According to PBEsol+DMFT, Br1 Co1 La1 Nb2 O7 (P4/mmm, No. 123) has a largest lasting magnetic moment of any d shell in the paramagnetic regime of 2.838 Bohr magnetons and a largest equal-time local magnetic moment of any d shell of 2.874 Bohr magnetons.

According to DFT-r2SCAN, In4 O9 Sc2 (P-3c1, No. 165) (T/K = 600) has a cubic-to-harmonic force ratio in percent at classical thermal displacements of 23, a four-phonon percentage of the total scattering rate of heat-carrying phonons of 9 and an off-diagonal contribution to lattice thermal conductivity in percent of 14.

According to DFT-PBEsol, Ba1 F6 Ge2 (Immm, No. 71) has a hole effective mass (harmonic mean over directions) of 1.808 m_e.

According to r2SCAN+D3(BJ), C14H16Cl2N2O6 (P-1, No. 2) (under 0.5 GPa pressure) has a volume of 9.1 Å³/atom. As measured, C14H16Cl2N2O6 (P-1) at ambient pressure has a volume of 9.91 Å³/atom (180 K, diffraction).

According to r2SCAN+U, F1 O1 V1 (C2, No. 5) has a hull distance of 7 meV atom⁻¹ and a calculated density of 4.33 g/cm3. In experiments on F1 O1 V1 (rutile, P42/mnm), the density is 4.41 g/cm³ (X-ray density, X-ray cell).

At the DFT-r2SCAN level, Ag5 Ba1 Y4 (P4/mmm, No. 123) shows an interband part of Im ε(ω) at a photon energy of 0.5 eV of 88, an interband part of Im ε(ω) at a photon energy of 0.75 eV of 41, an interband part of Im ε(ω) at a photon energy of 1 eV of 19, an interband part of Im ε(ω) at a photon energy of 1.25 eV of 12, an interband part of Im ε(ω) at a photon energy of 1.5 eV of 5.7 and an interband part of Im ε(ω) at a photon energy of 2 eV of 6.1.

At the DFT-HSE06 level, Be substituting for B (site 2 of 2) in Ba5B4O10F2 (C2/c) (1 in 8) (remark: doubtful: the cells may differ in a second way, such as a distortion that only some of them made, so their differences needn't come from the stated change) shows an average distance from the dopant site to its 3 nearest neighbors of 1.599 Å.

At the r2SCAN+rVV10 with HSE06 band edges level, O on As's site in Ba3As14 (P21/c) (site 4e at 0.39 0.56 0.82) shows a no. of unpaired e⁻ (charge +1) of 0.00, a no. of unpaired e⁻ (charge 0) of 1 and a no. of unpaired e⁻ (charge -1) of 0.00.

At the MACE-MPA-0 (machine-learned potential) level, ordered Cd0.2Zn0.8O (R3m, No. 160) shows a lowest optical-branch frequency at the BZ center (negative for an imaginary mode) of 41.94 cm-1.

At the r2SCAN+rVV10 level, hafnium silicon zirconium oxide glass (Si/(Hf+Si+Zr) = 0.27, Zr/(Hf+Si+Zr) = 0.06) (remark: a learned potential made the glass) shows a cv (harmonic, 100 K) of 0.132 J g⁻¹ K⁻¹, a cv (harmonic, 150 K) of 0.198 J g⁻¹ K⁻¹, a cv (harmonic, 200 K) of 0.250 J g⁻¹ K⁻¹, a cv (harmonic, 250 K) of 0.291 J g⁻¹ K⁻¹, a cv (harmonic, 300 K) of 0.323 J g⁻¹ K⁻¹ and a cv (harmonic, 400 K) of 0.366 J g⁻¹ K⁻¹.

At the DFT-r2SCAN level, ScFeNiAl (F-43m) shows an interband part of Im ε(ω) at a photon energy of 0.5 eV of 98, an interband part of Im ε(ω) at a photon energy of 0.75 eV of 53, an interband part of Im ε(ω) at a photon energy of 1 eV of 41, an interband part of Im ε(ω) at a photon energy of 1.25 eV of 30, an interband part of Im ε(ω) at a photon energy of 1.5 eV of 24 and an interband part of Im ε(ω) at a photon energy of 2 eV of 15.

At the DFT-HSE06 level, a hydrogen interstitial in ordered Hg0.25Cd0.75Se (Pmn2_1, No. 31) shows a (+1/0) thermodynamic transition level above the valence band edge of 1.14 eV and a (+1/0) thermodynamic transition level below the conduction band edge of 0.00 eV.

At the DFT-r2SCAN level, the 99Ru Mössbauer parameters of Ru1 Sb1 Y4 (C2/c, No. 15) shows a Ru isomer shift relative to Ru metal of 0.15 mm/s, a signed quadrupole coupling constant (QCC) of Ru of -0.75 mm/s, a main component Vzz of the EFG tensor at Ru of -9.70 ×10²¹ V/m² and an electric field gradient asymmetry η at the ruthenium nucleus of 0.35.

According to PET-OMat-S (machine-learned potential), Co3 Ni3 Ru1 (R3m, No. 160) (+2.25% biaxial (0001) strain at constant perpendicular cell length) has an energy relative to the unstrained structure of 16.67 meV atom⁻¹ and a mean in-plane stress σ∥ (positive = tensile) of 9.961 GPa.

According to DFT-r2SCAN, the (001) surface of Os1 Re1 Ru1 (P2_1/m, No. 11) has a work function φ of 4.79 eV.

At the DFT-HSE06 level, Sr2ZnO2IBr (I4mm) shows a calculated Eg (monolayer) of 3.29 eV.